Within DFT-r2SCAN, LuAlCO (space group P3m1) is found to have a mean lattice thermal conductivity with one isotope of each element at 300 K by the Boltzmann equation in r2SCAN of 20.13 W/(m K) and a share of the heat-carrying phonons' scattering that is by four-phonon collisions at 300 K by the Boltzmann equation in r2SCAN of 4 %.
Ca(OH)F (space group Pnma) was studied in DFT-r2SCAN, where its density equals 2.48 g/cm³, its energy above competing phases equals 21 meV/atom and its cohesive energy equals 4.87 eV/atom.
Experiment gives LiCl (Fm-3m) an electronic permittivity of 2.79. rock-salt LiCl (space group Fm-3m) was studied in DFT-r2SCAN, where its electronic permittivity equals 2.85.
Experimentally, Ga1 P1 (zincblende, F-43m) has a C44 of 70.47 GPa (single crystal, 300 K, n-type, 1-8e16 cm-3). Experimentally, unstrained Ga1 P1 (F-43m) has a shear modulus of 55.3 GPa (isotropic average of measured elastic constants), a Young's modulus of 140 GPa, a C11 of 140.5 GPa (298 K) and a C12 of 62 GPa. Within DFT-PBE, Ga1 P1 (on the lattice of GaAs) is found to have a shear modulus (Hill average) of 42.54 GPa, a Young's modulus (Hill average) of 93.75 GPa, an elastic constant C11 of 84.52 GPa, an elastic constant C12 of 16.62 GPa and an elastic constant C44 of 49.47 GPa.
Al2 Ni1 Ru1 (space group Fm-3m) was studied in DFT-PBEsol, where its density of states within about 0.4 eV of the Fermi level equals 0.363 states/eV per atom, its shear modulus (Hill average) equals 92.70 GPa, its Young's modulus (Hill average) equals 240.2 GPa, its highest zone-centre vibration of the computed cell equals 347.9 cm⁻¹, its energy of mixing from RuAl and NiAl in the Pm-3m structure equals -26.45 meV/atom and its Poisson's ratio (Hill average) equals 0.296.
Within r2SCAN+rVV10, Ga2 O1 Se2 (space group P-3m1) is found to have a formation energy of -1.0 eV per atom.
YFePt2 (space group P63/mmc) was studied in DFT-r2SCAN, where its spin polarisation of a current along its best direction equals 0.0 %, its largest altermagnetic splitting equals 0.00 eV, its mean altermagnetic splitting equals 0.000 eV and its lead of the best altermagnetic order over the best other equals -37.5 meV per magnetic atom.
F4 K1 Tl1 (space group I4₁/a) was studied in DFT-PBE, where its volume equals 17 Å³ per atom.
Within DFT-PBE, Ti1 W3 (space group P4/mmm) is found to have a density of states within about 0.2 eV of the Fermi level of 0.680 states/eV per atom and a mean Fermi velocity of 6.059 10⁵ m/s.
Pb1 Pt1 Rh3 Sb3 (space group P3m1) was studied in DFT-r2SCAN, where its formation energy equals -0.4 eV per atom.
Within PW91, rock-salt NbC (+1.5% uniaxial strain along [001], other dimensions held) is found to have a density of states within about 0.2 eV of the Fermi level of 0.370 states/eV per atom and a mean Fermi velocity of 8.016 10⁵ m/s.
C1 Zn1 Zr3 (space group Pm-3m) (wavelength: 633, thickness: 10) was studied in PBEsol, for the best-conducting or the mean polarisation (remark: above a zero of ε1 at 0.66 eV that is too damped to count), where its energy of the lowest plasmon for the best-conducting or the mean polarisation equals 15.64 eV.
The (100) face of ε-Ag₃Sn was studied in DFT-r2SCAN, where its work function equals 4.3 eV.
Within DFT-r2SCAN, LuCuSeS (space group P3m1) is found to have a density-of-states mass of the holes of 0.968 mₑ and a holes' distance to the next band at their edge of 0.00 eV.
Within r2SCAN+rVV10, C2 In1 La6 Mg1 (space group P4/mmm) is found to have a largest atomic moment of 0.13 μB, a magnetisation of 0.03 T, a size of the spin polarisation at Fermi level of 12 % and a lead of parallel spins over the best other order of 8.9 meV per magnetic atom.
Within r2SCAN+rVV10, Cu3Te4Cl3 (space group C2221) is found to have a magnetic moment of 0.0 μB per atom.
Cl5 Cu1 Pd1 Rb2 (space group P4/mmm) was studied in DFT-r2SCAN, where its electron effective mass equals 0.54 electron masses.
Cs1 Na1 Te1 (space group P4/nmm) was studied in r2SCAN+rVV10, where its density equals 3.97 g/cm³, its energy above competing phases equals -51 meV/atom and its cohesive energy equals 2.71 eV/atom.
La1 O2 Rb1 (space group R-3m) was studied in DFT-PBEsol, where its shear modulus (Hill average) equals 36.73 GPa, its Young's modulus (Hill average) equals 94.15 GPa, its elastic constant C11 equals 158.2 GPa, its elastic constant C12 equals 57.14 GPa and its elastic constant C13 equals 33.76 GPa.
Th2PtC2 (space group I4/mmm) was studied in DFT-r2SCAN, where its density equals 12.38 g/cm³, its energy above competing phases equals 50 meV/atom, its cohesive energy equals 7.27 eV/atom and its states at Fermi level equals 0.28 per eV per atom.
C1 Ca1 N2 (space group R-3m) (+1.5% uniaxial strain along [0001]) was studied in HSE06@PBE, where its theoretical band gap equals 4.9 eV.
Within DFT-r2SCAN, Ir2 Mg1 Ti1 (space group Fm-3m) is found to have a formation energy of -0.9 eV per atom.
Ba1 Hf1 Se3 (space group Pnma) was studied in r2SCAN+rVV10, where its density-of-states mass of the electrons equals 0.50 mₑ, its electron mass in the lightest direction equals 0.23 mₑ, its electron mass in the heaviest direction equals 0.53 mₑ, its electrons' distance to the next band at their edge equals 0.07 eV, its density-of-states mass of the holes equals 0.89 mₑ and its hole mass in the lightest direction equals 0.61 mₑ.
Within r2SCAN+rVV10, F1 In1 Se1 (space group R3m) is found to have a density of 6.25 g/cm³, an energy above competing phases of 107 meV/atom and a cohesive energy of 3.61 eV/atom.
TiCoCu2 (space group P4mm) was studied in WC, where its mean Fermi velocity equals 2.726 10⁵ m/s.
AcCrO3 (space group Pm-3m) was studied in r2SCAN+rVV10, where its formation energy equals -3.3 eV per atom.
TaMnFe (space group Imma) (double counting: fixed, kelvin: 600) was studied in PBEsol+DMFT at 600 K with a fixed double counting, paramagnetic, where its paramagnet's gap by DMFT equals 0.0 eV, its mass enhancement by DMFT equals 1.8, its electronic heat capacity coefficient γ by DMFT, per formula unit equals 17.7 mJ/(mol K²), its paramagnet's largest lasting local moment along one axis by DMFT equals 0.9 μB and its largest instantaneous local moment along one axis by DMFT equals 2.24 μB.
H1 Hf1 (space group P4₂/mmc) was studied in DFT-r2SCAN, where its formation energy equals -0.5 eV per atom.
Within linear response in r2SCAN, In1 Pt5 Si1 (space group P4/mmm) is found to have an electron-phonon coupling λ in r2SCAN of 0.30.
As2 H3 O9 Ta1 (space group C2) was studied in DFT-r2SCAN, where its volume equals 11 Å³ per atom.
F2 Li1 Rb1 (space group C2/c) was studied in DFT-r2SCAN, where its centre of the filled Rb p states equals -7.18 eV and its height of the F p band's lower edge above the Rb p band's upper edge equals 5.63 eV.
Within PET-OMAD-S (machine-learned potential), Al1 B1 N2 (space group R3m) (-1% biaxial strain in the (11-20) plane) is found to have a volume of 8 Å³ per atom.